Computed values

* RaVF6 in C2/m: r²SCAN+U E_above_hull 0.0 meV per atom, calculated density 5.45 g cm⁻³, heat of formation with spin-orbit effects included -3.542 eV atom⁻¹
* K2Na2IrO4 in P2_1/c: HSE06 theoretical bandgap energy 2.55 eV
* LaBiO3 in R3c, absolute temperature 300 K: r2SCAN frequency at 50% cumulative lattice thermal conductivity for 100 nm grains 50 cm⁻¹, frequency at 90% cumulative lattice thermal conductivity for 100 nm grains 194 cm⁻¹
* Cu7Ag in P4/mmm: r2SCAN reflectivity at 450 nm 60 %, reflectivity at 550 nm 68 %, reflectivity at 633 nm 74 %, reflectivity at 650 nm 76 %
* Mg2In8Bi in P4/mmm: r2SCAN ωp 6.62 eV, square root of the mean-square Fermi velocity 10.7 ×10⁵ m/s, resistivity–mean free path product (ρλ) 12.6 ×10⁻¹⁶ Ω m², ωp,min 6.59 eV, ħω_p (max) 6.67 eV, best-axis ρλ 12.0 ×10⁻¹⁶ Ω m²
* Ag (110) on InSb (110), lattice match 2: r²SCAN+rVV10 with HSE06 band edges (remark: this method failed a lab check: a barrier's change between two metals on one substrate) Schottky barrier Φn -0.0982 eV, Schottky barrier Φp 0.187 eV [experiment: Ag on InSb: Schottky barrier for electrons 0.18 eV]
* Nb2CrRu in P4/mmm, (1 1 0)-oriented surface, thickness t = 8.7 Å: PBEsol theoretical bandgap energy 0.00 eV
* LiZnF3 in R3c: r²SCAN, harmonic phonon cutoff frequency from r2SCAN 568 cm⁻¹, lowest r2SCAN phonon frequency at zone-boundary points q = G/2 (negative if imaginary) 89 cm⁻¹, ω_upper/ω_lower of the lowest phonon gap (r2SCAN, 1 if none) 1.07, r2SCAN rms vibrational amplitude of F per Cartesian direction at 0 K 0.0621 Å, average F-projected phonon frequency (r2SCAN) 284 cm⁻¹, mean force constant of F (r2SCAN) 105 N/m
* AgYTe2 (100) on GdTaO4 (11-1): r²SCAN+rVV10 work of separation 0.50 J m-2, shortest film–substrate distance 2.12 Å, interface dipole 0.80 eV
* SrIr4Ga2Ge4 in I-42m: r2SCAN electron band mass 0.66 m_0
* CsCuRuF6 in C2/c: r2SCAN largest magnetic moment from the spin density integrated over an atomic sphere 0.69 μ_B, splitting between spin-up and spin-down bands averaged over the top 1 eV of filled states 0.045 eV, mean spin-splitting energy over the first 1 eV of the unoccupied bands 0.016 eV, energy of the lowest competing magnetic order relative to the lowest altermagnetic order 0.9 meV per magnetic atom
* SiGe in I-4m2: revTPSS (remark: doubtful: it includes the strain energy of another functional's geometry) formation energy per atom 0.19 eV atom⁻¹
* La2Ni2Sn3 in Cmcm: r2SCAN density of states at the Fermi energy including spin-orbit interaction 0.48 per eV per atom
* AuInS2 in Pnma: r²SCAN+rVV10 E_above_hull 86 meV per atom, E_coh 3.58 eV atom⁻¹, calculated density 6.44 g cm⁻³, heat of formation with spin-orbit effects included -0.410 eV atom⁻¹
* YCoAl5 in P4/mmm, uniaxial [100] strain of +1%: HSE06 mean atomic volume 17.1 A^3/atom
* Sr2Hf3O8 in C2/m, at 600 K: r2SCAN frequency at 50% cumulative lattice thermal conductivity for 100 nm grains 58 cm⁻¹, frequency at 90% cumulative lattice thermal conductivity for 100 nm grains 191 cm⁻¹
* Sr9Te2SeC9 in P-62m: PBEsol hole eff. mass (directional harmonic avg.) 0.562 m_0
* ZnGaAsS in R3m, As on S's site, in the growth that favours it most: r²SCAN with HSE06 band edges defect formation energy at mid-gap -0.33 eV
* CaMnGe2O7 in C2: r²SCAN+U m*h,b 2.9 m_0, hole effective mass at 4° from the normal to the ab plane 6.1 m_0, effective hole mass along a direction 4° from the a axis 15 m_0
* Li2AgVS4 in P-42m: HSE06 theoretical direct band gap 2.52 eV, theoretical Eg^SOC 2.35 eV
* SrPd2Ge2 in I4/mmm, double counting: following, bands: r2scan, kelvin: 600: r²SCAN+DMFT at 600 K share of the density of states projected onto magnetic ions at the poorer gap edge in dynamical mean-field theory (0 if there is no gap or a wide band sets it) 0.00 %
* dicalcium silicate in Pc: r2SCAN mean atomic volume 14.0 A^3/atom [experiment: Ca2SiO4 (P21/c): volume 12.37 Å³/atom (diffraction)]
* BaSrZnP2 in Cmc21: r²SCAN+rVV10 specific heat at constant volume at 298 K 0.334 J g⁻¹ K⁻¹
* Sc3Mn7B2 in R-3m: r2SCAN formation energy per atom -0.23 eV atom⁻¹
* Rb3NdAc2S6 in C2/m: HSE06 (remark: 4f levels left out) theoretical bandgap energy 3.54 eV
* La2Ni2Te in P-6m2: r²SCAN+rVV10 shear elastic modulus 17 GPa, elastic modulus 47 GPa
* non-crystalline Al-B-Zr-O-N (cation ratio Al:B:Zr = 70:25:5, N/(N+O) = 0.23): r²SCAN+rVV10 (remark: a learned potential made the glass) longitudinal acoustic (LA) sound velocity vLA 7.91 km/s, shear sound velocity 4.34 km/s
* Sc2TiRu3Si3 in Amm2: vdW-DF3-opt2 electronic density of states near the Fermi level (within about 0.2 eV) 0.373 states/eV per atom
* Nb4Cr2Si5 in Ibam: r2SCAN average net Bader charge per Nb atom 0.87 e, average net Bader charge per Cr atom 0.50 e, average net Bader charge per Si atom -0.90 e
* Ca2Lu2Sn2O in I4/mmm: r2SCAN Re εr at 633 nm wavelength 9.4, imaginary part of the dielectric function at 633 nm 10
* KMnF3 in I4/mcm: HSE06 (remark: not the ground state) maximum local spin moment 4.651 μ_B [experiment: KMnF3 (Pnma): ordered moment 4.8 μB (for Mn, 10 K, neutron powder diffraction)]
* Rb2CeTe3O12 in R-3m: r2SCAN ΔE(VB1–VB2) 0.00 eV